Computed values

| Crystal | Space group | System | Method | Mean atomic volume [A^3/atom] | measured |
|---|---|---|---|---|---|
| LaFe2P2 | I4/mmm | - | PBEsol | 15.3 | - |
| Fe3Ge | Pm-3m | - | PBE | 12.0 | Fe3Ge (P63/mmc): volume 12.21 Å³/atom (diffraction) |
| B1 strontium monoselenide | - | - | TPSS | 31.1 | volume 30.23 Å³/atom (diffraction) |
| Pd3Pb | Pm-3m | - | r2SCAN | 16.9 | volume 16.16 Å³/atom (diffraction) |
| rock-salt LaSe | Fm-3m | - | PBE | 28.7 | volume 27.65 Å³/atom (diffraction) |
| Na2CdS2 | P-1 | - | r2SCAN | 23.2 | - |
| MnCuGe | P4/nmm | - | r2SCAN | 14.4 | - |
| ordered Ta0.5Nb0.5WSe4 | Pmm2 | -0.8% equibiaxial strain in (010) | GFN1-xTB (tight binding) | 18.2 | - |
| Ta2VWC2 | P3m1 | - | r2SCAN | 12.7 | - |
| KVOF3 | Cm | - | r2SCAN+rVV10 | 14.8 | - |
| lithium fluoride | - | at 5 GPa | PET-OMAD-S (machine-learned potential) | 7.6 | LiF (Fm-3m) at ambient pressure: volume 8.17 Å³/atom (diffraction) |
| BaMg2Ge2 | P4/nmm | - | r2SCAN | 24.8 | BaMg2Ge2 (I4/mmm): volume 24.71 Å³/atom (diffraction) |